Simulation summary

Sr3WO6 (tristrontium tungstate) [No. 148], N_O center, site 18f at 0.03 0.17 0.9 | r²SCAN with HSE06 band edges (remark: further charges may be stable) | E_c − ε(3+/2+) 4.66 eV | ε(2+/0) − E_v 1.69 eV | E_c − ε(2+/0) 3.05 eV | ε(0/-) − E_v 1.83 eV | E_c − ε(0/-) 2.91 eV
hexagonal NbN(10-10) contact to hexagonal AlN(10-10) | r²SCAN+rVV10 with HSE06 band edges (remark: this method failed a lab check: a barrier's change between two metals on one substrate) | Schottky barrier to the conduction band 3.73 eV | Schottky barrier to the valence band 1.91 eV
ZrTi2Ni [Cmcm] | r²SCAN | net magnetization 0.00 μ_B/atom
Ag3InF6 [No. 132] | r²SCAN+rVV10 | electron effective mass for density of states calculations 0.45 m_e | hole density-of-states effective mass 5.88 m_e | minimum CB to CB+1 separation ΔE_min around the CBM 2.43 eV | lightest principal electron mass 0.41 m_e | heaviest principal electron mass 0.54 m_e | energy separation between the CBM and the opposite-spin conduction band edge 0.00 eV
FePt4Ag [No. 123] | r²SCAN | theoretical band-gap energy 0.00 eV
K2VS3 [No. 2] | HSE06 | theoretical band-gap energy 2.05 eV
Ca3InO [No. 221] | r²SCAN | ΔE_f -1.57 eV/atom
Co5Ir [No. 166] | r²SCAN | density 11.54 g cm⁻³ | atomisation energy per atom 5.06 eV/atom | DOS at E_F 0.70 per eV per atom
cubic YMg(110) contact to tetragonal Si3Ge(112) [diamond structure (110)] | r²SCAN+rVV10 with HSE06 band edges (remark: this method failed a lab check: a barrier's change between two metals on one substrate) | Schottky barrier to the conduction band 0.28 eV | Schottky barrier to the valence band 0.55 eV
Tc2O5F4 [No. 14] | HSE06 | theoretical minimum vertical gap between the valence and conduction bands 3.52 eV | theoretical E_g (with SOC) 3.45 eV
BiMoO3 [No. 1] | r²SCAN+rVV10 | density 7.62 g cm⁻³ | energy relative to the most stable decomposition products 55 meV/atom | atomisation energy per atom 5.15 eV/atom | DOS at E_F 0.20 per eV per atom
tr6-calcium disilicide, valence-band holes | HSE06 + SOC | Seebeck coefficient S at T = 900 K and doping concentration 1e+18 cm⁻³ -28 μV/K | Seebeck coefficient S at T = 900 K and doping concentration 1e+19 cm⁻³ -28 μV/K | Seebeck coefficient S at T = 900 K and doping concentration 1e+20 cm⁻³ -29 μV/K | Seebeck coefficient S at T = 900 K and doping concentration 1e+21 cm⁻³ -19 μV/K
Mo2P3 [P-6m2], +2.25% biaxial strain in the (0001) plane | HSE06 (remark: without LO-TO splitting) | highest optical phonon frequency at Γ 583 cm-1
PdCu2 [No. 12], +2.4% uniaxial strain along [100] | PBEsol (remark: without LO-TO splitting) | highest optical phonon frequency at Γ 245 cm-1
RbKNa2Te2 [P4mm] | r²SCAN+rVV10 | principal component of the electric field gradient at the rubidium site 1.59 ×10²¹ V/m² | asymmetry parameter η of the Rb EFG tensor 0.00 | absolute value of the nuclear quadrupole coupling constant of rubidium 5.14 MHz | Rb NQR frequency ν_NQR (highest line) 2.57 MHz | principal component of the electric field gradient at the potassium site 0.46 ×10²¹ V/m² | asymmetry parameter η of the K EFG tensor 0.00
ZrIrRhIn [I-4m2], Ni substituting for Ir, 1 in 8 | HSE06 | substitution energy E_sub 1.08 eV
NaPb2InCl6 [No. 146] | r²SCAN shifted to the HSE06 gap + SOC | direct absorption edge (α = 1 μm⁻¹) 2.99 eV | theoretical absorption onset energy minus bandgap 0.15 eV | direct absorption edge (α = 10 μm⁻¹) 3.85 eV | direct optical absorption coefficient α at λ = 589 nm 0.00 per μm | theoretical maximum power conversion efficiency of a 0.5 μm thick solar cell from direct absorption 4.4 %
CS14 [No. 166], at 1 GPa | HSE06+BSE | binding energy of the first direct exciton 1.298 eV | excitation energy of the lowest-lying bright excitonic state 3.051 eV
BaAg2SiSeS3 [No. 1] | HSE06 + SOC | undoped thermopower at 900 K with ∇T along the direction of best electrical conduction -289 μV/K | undoped Seebeck coefficient along the second-best conducting direction at 900 K -182 μV/K | intrinsic S at T = 900 K along the principal axis with the smallest σ -208 μV/K
amorphous Te0.62Ge0.38 | r²SCAN with HSE06's shift (remark: a learned potential made the glass) | n at 1550 nm 4.468
NbNi2Al5 [No. 139] | r²SCAN | bulk elastic modulus 149 GPa
Ti4C2AsP [No. 187] | r²SCAN (remark: metallic, and in good metals electrons carry most of the heat) | electronic thermal conductivity from the Wiedemann–Franz law at 300 K 13 W m⁻¹ K⁻¹ | bulk-to-shear modulus ratio 1.92 | speed of sound (longitudinal) 7.85 km/s | transverse elastic wave velocity v_t 4.35 km/s | average speed of sound 4.85 km/s | Debye temp. 615 K | minimum lattice thermal conductivity κ_min 1.7 W m⁻¹ K⁻¹
PbBi2HfO6 [R3] | r²SCAN | wavenumber of the lowest-lying optical phonon at the Brillouin zone centre (negative if imaginary) 68.31 cm-1 | direction-averaged optical dielectric constant 5.896 | direction-averaged n(0) 2.428 | signed birefringence (n_ε − n_ω) -0.088
Y(SH)2Cl [No. 11] | DD-RSH-CAM with spin-orbit coupling | theoretical smallest vertical gap relative to the band gap E_g, both from DD-RSH-CAM 0.00 eV
ordered Mg0.5Zn0.5O [No. 26] | evGW0@r²SCAN | theoretical direct band gap 4.641 eV [experimental value: Mg0.5Zn0.5O (alloy, P63mc): band gap 4.5 eV (film)]
double perovskite Na2LiAlH6 | PBEsol | theoretical band-gap energy 2.48 eV
Bi5Al2O12 [No. 12] | HSE06 | largest sphere-integrated O moment magnitude 0.11 μ_B
CoGaBrCl4 [P-1] | r²SCAN+U+rVV10 | theoretical minimum vertical gap between the valence and conduction bands 2.87 eV
CsSc(CO3)2 [C2/c] | r²SCAN | m_e*[010] 0.90 m_e | m_e* at 6° from the (100) plane normal 1.0 m_e | m_e* (6° from [001]) 2.0 m_e
FeCo8 [No. 139] | r²SCAN | theoretical band-gap energy 0.00 eV
Zr2NiAs [P21/m] | r²SCAN | interband part of Im ε(ω) at a photon energy of 3 eV 14 | interband part of Im ε(ω) at a photon energy of 5 eV 12
ZrMnRh4Zn2 [P4/mmm] | r²SCAN | absolute value of the nuclear quadrupole coupling constant of manganese 3.90 MHz | Mn NQR frequency ν_NQR (highest line) 1.05 MHz | principal component of the electric field gradient at the rhodium site -2.30 ×10²¹ V/m² | asymmetry parameter η of the Rh EFG tensor 0.58